First-principles data

Compound	Symmetry	System	Functional	Remark	Result	observed
defect stannite In₂HgTe₄	-	-	r²SCAN	-	density 6.19 g/cm³; energy above competing phases -23 meV/atom; cohesive energy 2.46 eV/atom	In2HgTe4 (phase not stated): density = 6.3 g/cm³ (structure assignment uncertain)
B₂NP	P3m1	-	DFT-LDA	-	formation energy -0.42 eV per atom	-
AlIrAgTi	F4̄3m	-	DFT-LDA	-	volume 14.6 Å³ per atom	-
barium zinc fluoride (BaZnF₄)	I4₁/a	-	r²SCAN	-	density 4.64 g/cm³; energy above competing phases 47 meV/atom; cohesive energy 4.53 eV/atom	-
RuNi₂Li₃O₆	C2	-	r2SCAN+U	-	density 5.21 g/cm³; energy above competing phases 5 meV/atom	-
indium phosphide (InP)	-	-	GGA-PBEsol	-	lattice constant a 5.874 Å; density 4.779 g/cm³; mean distance to the nearest neighbour 2.543 Å; shortest distance from P to its first shell of neighbours 2.543 Å; longest distance from P to its first shell of neighbours 2.543 Å	a = 5.869 Å (zincblende, table headed low temperature), density = 4.81 g/cm³
HfRb₂Se₃	C2/m	-	r2SCAN+rVV10	-	density 5.38 g/cm³; energy above competing phases 43 meV/atom; cohesive energy 4.27 eV/atom	-
In₆MgCa	Fm3̄m	-	r²SCAN	-	mean absorption of a small sphere in water from 700 to 1350 nm 1.3 μm² per μm³; mean absorption of a small sphere in water from 400 to 700 nm 7.1 μm² per μm³	-
CuCl	Fm-3m	-	PET-MAD-S 1.6 (machine-learned potential)	-	formation energy -0.41 eV per atom	CuCl (F-43m): formation enthalpy = -137.2 kJ/mol, or -0.711 eV/atom
LiIrS2	Pnma	-	r²SCAN	-	formation energy -0.84 eV per atom	-
CuMgO₂	R3m	-	PBE+D3(BJ)	doubtful: it includes the strain energy of another functional's geometry	formation energy -1.48 eV per atom	-
Fe₂CoNiSr₄O₁₂	R3m	-	r²SCAN	-	net magnetic moment 0.00 μB per atom	-
LiNbO3-type magnesium metasilicate	-	+1.2% biaxial strain in the (0001) plane	MACE-MPA-0 (machine-learned potential)	-	energy relative to the unstrained cell 4.144 meV/atom; mean in-plane stress, positive in tension 6.288 GPa	-
Y2Cu6Zn11	R-3m	-	r²SCAN	-	highest vibration at Γ, without the longitudinal shift 274 cm⁻¹; lowest optical vibration 70 cm⁻¹; frequency of Y in step with its own copies 135 cm⁻¹	-
potassium hexafluorostannate (K₂SnF₆)	P31c	-	r²SCAN	without LO-TO splitting	highest zone-center phonon frequency 578 cm⁻¹	-
LaYLu2O6	R32	-	GGA-PBE	-	hole mass (harmonic mean over directions) 0.845 m_e	-
InSc₃YN₅ (110) surface	I4mm	6.9 Å film	HSE06+D3(BJ)	-	calculated band gap 1.96 eV	-
RhSbTe	P2₁3	-	r2SCAN+rVV10	-	density 8.83 g/cm³; energy above competing phases -75 meV/atom; cohesive energy 4.28 eV/atom	RhSbTe (pyrite type): density = 8.96 g/cm³ (298 K, X-ray density)
ordered CsBr₁.₅Cl₁.₅	P2₁/m	-	r2SCAN+rVV10	-	largest Brillouin figure n⁷p²/ρv 1791.1 10⁻⁹ m² s/kg; change of the mean refractive index with pressure 57.94 10⁻³ per GPa; largest stress-optic coefficient 133.3 per TPa; largest acousto-optic figure of merit for longitudinal sound 159.63 10⁻¹⁵ s³/kg	-
AuPd₂CsS₄	Cmmm	-	r2SCAN+rVV10	-	volume 27.1 Å³ per atom	-
copper zinc germanium selenide (Cu₂ZnGeSe₄)	I4̄	-	r2SCAN+rVV10	-	density 5.62 g/cm³; energy above competing phases 3 meV/atom; cohesive energy 3.53 eV/atom	Cu2ZnGeSe4 (tetragonal stannite, I-42m): density = 5.5 g/cm³ (observed)
MoMgB₃	Cmcm	no spin	r²SCAN	-	volume 9.6 Å³ per atom	-
LiMgSO₄F	P1̄	-	HSE	-	calculated band gap 8.24 eV	-
Hf2InB2	P-6m2	-	r2SCAN+rVV10, from the optical spectrum	-	plasma energy of the free electrons 4.12 eV	-
infinite-layer CuCaO₂	-	-	SevenNet-l3i5 (machine-learned potential)	-	formation energy -1.78 eV per atom	-
WTaN	P3m1	-	r²SCAN	-	volume 12.8 Å³ per atom	-
AlPdTh	P6̄2m	-	r²SCAN	-	plasma energy in r2SCAN 3.06 eV; resistivity at 300 K of a square wire 8 nm wide in r2SCAN 38.3 μΩ cm; phonon-limited resistivity at 77 K by Ziman's formula in r2SCAN 9.29 μΩ cm; rise of the phonon-limited resistivity with temperature at 300 K 0.35 % per K; Drude lifetime of the electrons at 300 K in r2SCAN 11.2 fs; ratio of the highest to the lowest resistivity by direction in r2SCAN 2.28	-
hcp Ru	P63/mmc	-	revTPSS	-	volume 13.3 Å³ per atom	volume = 13.57 Å³/atom (diffraction)
Li2ZrP2	P-3m1	-	GGA-PBE	-	density 3.26 g/cm³; energy above competing phases -1 meV/atom; cohesive energy 4.24 eV/atom; states at Fermi level 0.09 per eV per atom	-
TiTaCN	P3m1	on the lattice of ZrTaCN	WC	-	density of states within about 0.2 eV of the Fermi level 0.303 states/eV per atom; mean Fermi velocity 3.815 10⁵ m/s	-
NaBiO3	Cmcm	-	HSE	-	calculated least direct gap 1.99 eV	-
Hg3PbF8	Pm-3m	-	DFT-LDA	-	formation energy -1.86 eV per atom	-